DFT results

HSE06 run on SrMgFe4O8 (space group P21, monoclinic) finished: magnetic moment per atom = 0.00 μ_B/atom
r²SCAN run on Pb4CdS3Se2 (space group I4/mmm, tetragonal) finished: volumetric mass density = 7.359 g/cm³, average nearest-neighbor distance = 2.772 angstrom, a = 4.268 angstrom, cell parameter along the c axis = 29.61 angstrom, average distance from the Cd site to its 6 nearest neighbors = 2.910 angstrom
HSE06 run on NbPt (space group Pmma, orthorhombic), +3.6% [010]/[001] shear strain finished: near-Fermi-level density of states (DOS, window half-width ≈ 0.2 eV) = 0.538 states/eV per atom, mean magnitude of the group velocity on the Fermi surface = 7.336 10⁵ m/s
r2SCAN+rVV10 run on Pb2SnZr3O9 (space group P4/mmm, tetragonal), lattice parameters set to Pb2SnTi3O9 values finished: directional harmonic mean hole mass ⟨1/mh*⟩⁻¹ = 0.415 m0
GFN1-xTB (tight binding) run on GeSi3 (space group P-6m2), -3% biaxial strain in the (0001) plane, other dimensions held (remark: doubtful: the gap is so narrow that the bands may be crossed or inverted) finished: calculated minimum vertical band gap = 0.790 eV
r²SCAN run on monoclinic sodium antimony disulfide (space group C2/c, monoclinic) finished: strongest IR peak position = 128 cm-1, intensity of the strongest IR band = 533 km/mol, total IR intensity = 1724 km/mol, highest polar longitudinal optical phonon frequency = 342 cm-1
ωB97X run on Mg2Hg4Se5S (space group Cm), +1.5% biaxial strain in the (100) plane, other dimensions held finished: calculated minimum vertical band gap = 5.202 eV
HSE06 run on KLiWF6 (space group C2/c, monoclinic) finished: calculated minimum vertical gap between the valence and conduction bands = 2.22 eV
LDA run on (110) MgMnRhPt surface (space group F-43m, cubic), slab thickness = 4.3 Å (remark: doubtful: it includes the strain energy of another functional's geometry) finished: surface energy γ = 1.83 J m-2
r²SCAN run on Ca2NiSn8 (space group P4/mmm, tetragonal) finished: minimum Ni–Sn interatomic distance = 2.77 angstrom, smallest tin–tin separation d_min = 2.98 angstrom, minimum Ca–Sn interatomic distance = 3.30 angstrom
r²SCAN run on La2NiPd3Al4 (space group P-4m2, tetragonal) finished: Ni quadrupolar coupling magnitude = 6.47 MHz, highest-frequency Ni NQR line = 3.23 MHz
r2SCAN+U run on ZnCoAl4O8 (space group F-43m, cubic), 600 K finished: median mean free path Λ of thermal energy carriers = 38 nm, median group velocity of heat-carrying phonons = 4.3 km/s, median τph (heat carriers) = 6.9 ps
r2SCAN+rVV10 run on germanium telluride (space group P3m1, trigonal), sheet, layer count 1 finished: energy of cleavage = 0.28 J m-2
r2SCAN+U+rVV10 run on TlHgMn2Cl8 (space group P-1, triclinic) finished: E_above_hull = 120 meV per atom, volumetric mass density = 4.37 g/cm³, DFT+SOC formation energy = -1.117 eV per atom
r²SCAN run on zinc arsenate (space group C2/c, monoclinic) finished: average volume per atom = 13.4 A^3/atom; vs experiment: Zn3(AsO4)2 (P21/c): volume 11.87 Å³/atom (diffraction)
r²SCAN run on Bi3RuO7 (space group C2221, orthorhombic) finished: calculated E_gap = 0.38 eV